Simulation summary

At the r2SCAN + spin-orbit coupling level, BiInO4 in P2/c (remark: The undoped crystal's own electrons and holes change the coefficient by 10 μV/K or more up to 10¹⁹ per cm³ at 300 K, up to 10²⁰ at 600 K and up to 10²¹ at 900 K, and the second set's often at heavier doping and lower temperature too. Those values, of which some even have their sign reversed, hang on the gap, and on giving electrons and holes the same relaxation time. r2SCAN usually makes a gap too narrow. HSE06 gives these bands a gap of 1.16 eV) shows a undoped Seebeck coefficient (300 K) of -338 μV/K, a undoped Seebeck coefficient (600 K) of -167 μV/K and a undoped Seebeck coefficient (900 K) of -130 μV/K.
At the HISS level, Ca$_{2}$Co$_{3}$Au in R$\bar{3}$m, No. 166 ((10$\bar{1}$0)-plane biaxial strain: -1%) (remark: doubtful) shows an energy relative to the unstrained cell of 1.599 meV/atom and a mean in-plane stress, positive in tension of -1.272 GPa.
At the r2SCAN+rVV10 shifted to the HSE06 gap level, CsCrTe$_{2}$ in R3m, No. 160 shows a calculated onset above band gap of 0.62 eV, an onset of direct absorption at 10 per μm of 1.72 eV, a direct absorption at 589 nm of 29 per μm and an efficiency of an ideal solar cell 0.5 μm thick by direct absorption of 15.9 %.
According to r2SCAN+rVV10 shifted to the HSE06 gap, C$_{5}$H$_{15}$Cl$_{2}$NPW in P$\bar{1}$, No. 2 has a refractive index at long wavelengths of 1.84, an electronic permittivity of 3.37, a refractive index at 589 nm of 1.89, a birefringence at long wavelengths of 0.138, a birefringence at 589 nm of 0.173 and a Abbe number of 19.
According to DFT-r2SCAN, Pr$_{3}$IrO$_{7}$ in Cmcm, No. 63 has an electron density of states mass of 6.2 m_e, an effective density of conduction states at 300 K of 3.9e+20 per cm³, a distance to the next conduction band of its spin of 0.00 eV, a hole mass of 5.2 m_e, a hole density of states mass of 6.8 m_e and an effective density of valence states at 300 K of 4.5e+20 per cm³.
At the r2SCAN+rVV10 level, Fm$\bar{3}$m RbF(100) deposited on Fm$\bar{3}$m Ba$_{2}$MgWO$_{6}$(100) shows a work of separation of 1.68 J/m², a shortest distance across of 1.99 Å and an interface dipole of -2.33 eV.
According to r2SCAN+rVV10, amorphous In$_{6}$Se$_{94}$ (remark: a learned potential made the glass) has a density of 4.41 g/cm³.
At the BLYP level, Pt$_{2}$Ge in P31m, No. 157 (remark: doubtful) shows a density of states within about 0.4 eV of the Fermi level of 0.220 states/eV per atom.
At the r2SCAN shifted to the HSE06 gap level, Sr$_{3}$ReH$_{7}$ in P6$_{3}$/mmc, No. 194 shows a calculated onset above band gap of 0.37 eV, an onset of direct absorption at 10 per μm of 3.60 eV, a direct absorption at 589 nm of 1.1 per μm and an efficiency of an ideal solar cell 0.5 μm thick by direct absorption of 16.9 %.
According to DFT-r2SCAN, La3MgIn2 in P4/mmm has an absorption of a small sphere in water (400 to 700 nm) of 18 μm²/μm³ and an absorption of a small sphere in water (700 to 1350 nm) of 4.5 μm²/μm³.
According to DFT-r2SCAN, Ba4Sb2O9 in P63/m has a distance to the next valence band of 0.00 eV.
According to r2SCAN+U, Cu$_{3}$InO$_{6}$ in Cmmm, No. 65 has a formation energy of -0.9 eV per atom.
According to DFT-PBEsol, Cu3Au-type Pd$_{3}$Sn has a volume of 16 Å³ per atom. Measurements on it find a volume of 15.61 Å³/atom (diffraction).
According to DFT-r2SCAN, a TbNiGa(101) slab in Pnma, No. 62 (outermost layer Tb, subsurface TbNi) has a surface energy of 1.1 J/m².
At the r2SCAN+rVV10 with HSE06 band edges level, I4$_{1}$/amd HfSiO$_{4}$(101) with a P2$_{1}$/m ZrSe$_{3}$(001) overlayer shows a valence offset (film less substrate) of 1.09 eV and a conduction offset (film less substrate) of -5.26 eV.
According to DFT-HSE06, Si$_{2}$BP in I$\bar{4}$2d, No. 122 has a calculated least direct gap of 0.95 eV.
According to DFT-r2SCAN, Cu$_{3}$TaTe$_{3}$S in R3m, No. 160 (remark: signs depend on the cell's orientation) has a second-harmonic coefficient (d22) of 32.2 pm/V, a second-harmonic coefficient (d33) of -9.73 pm/V and a second-harmonic coefficient (d31) of 4.06 pm/V.
At the vdW-DF-cx level, Mg4ZnTe5 in R3m (remark: doubtful: it includes the strain energy of another functional's geometry) shows a formation energy of -0.7 eV per atom.
At the r2SCAN+rVV10 with HSE06 band edges level, Fm$\bar{3}$m HfN(100)/Fm$\bar{3}$m CaF$_{2}$(111) (remark: this method failed a lab check: a barrier's change between two metals on one substrate) shows an electron barrier of 1.31 eV and a hole barrier of 8.18 eV.
According to DFT-PBEsol, LiGeBiS$_{3}$ in P3m1, No. 156 has a lowest optical phonon at the zone centre (negative if imaginary) of 60.39 cm⁻¹.
At the r2SCAN+rVV10 level, Fm$\bar{3}$m NaI(110) deposited on I$\bar{4}$2d AgInS$_{2}$(101) shows a work of separation of 0.517 J/m², a shortest distance across of 2.66 Å and an interface dipole of -1.17 eV.
At the DFT-r2SCAN level, InGeSe$_{3}$ in R$\bar{3}$, No. 148 shows a density of 5.26 g/cm³, an energy above competing phases of -32 meV/atom and a cohesive energy of 3.29 eV/atom.
According to DFT-r2SCAN, Mg2Fe2SnRu2O12 in C2/m has a density of 5.45 g/cm³, an energy above competing phases of 175 meV/atom and a cohesive energy of 4.91 eV/atom.
According to r2SCAN with HSE06 band edges, Ni on Ga's site in Ga5As3S3 in Pmm2 (site 1a at 0 0 0, in the growth that favours it most) has a formation energy with Fermi level at valence band top (charge +1) of 1.34 eV, a formation energy with Fermi level at valence band top (charge 0) of 1.31 eV, a formation energy with Fermi level at valence band top (charge -1) of 1.79 eV, a formation energy with Fermi level at valence band top (charge -2) of 3.12 eV and a formation energy with Fermi level at valence band top (charge -3) of 5.16 eV.
At the r2SCAN+rVV10 level, CdSnSb$_{2}$ in I$\bar{4}$2d, No. 122 shows a volume of 34 Å³ per atom.
According to DFT-HSE06, Ca$_{2}$NpF$_{8}$ in I4/mmm, No. 139 has a calculated band gap of 4.1 eV.
At the r2SCAN+U level, CuFeO$_{3}$ in R$\bar{3}$, No. 148 shows a calculated least direct gap of 0.78 eV.
At the DFT-r2SCAN level, MgRh3Ga2 in P-3m1 shows an interband ε2 (0.5 eV) of 36, an interband ε2 (0.75 eV) of 24, an interband ε2 (1 eV) of 20, an interband ε2 (1.25 eV) of 20, an interband ε2 (1.5 eV) of 22 and an interband ε2 (2 eV) of 17.
According to DFT-r2SCAN, Ba$_{2}$MgF$_{6}$ in P$\bar{3}$m1, No. 164 (at T = 300 K) has a frequency below which heat is carried (50%) of 70 cm-1 and a frequency below which heat is carried (90%) of 303 cm-1.
At the r2SCAN+rVV10 level, Fr$_{2}$Mn$_{3}$S$_{4}$ in Ibam, No. 72 shows an electron density of states mass of 3.2 m_e, an effective density of conduction states at 300 K of 1.4e+20 per cm³, a distance to the next conduction band of its spin of 0.01 eV, a hole mass of 5.3 m_e, a hole density of states mass of 8.1 m_e and an effective density of valence states at 300 K of 5.8e+20 per cm³.
At the DFT-r2SCAN level, HfPt$_{2}$Zn in Pmmn, No. 59 shows a permittivity at 633 nm (ε1) of 2.8 and a permittivity at 633 nm (ε2) of 20.
According to r2SCAN+rVV10, Eu(NH$_{3}$)$_{2}$(BH$_{4}$)$_{2}$ in Pbcn, No. 60 has an energy above hull of 0.0 meV/atom, a cohesive energy of 3.44 eV/atom and a density of 2.15 g/cm³.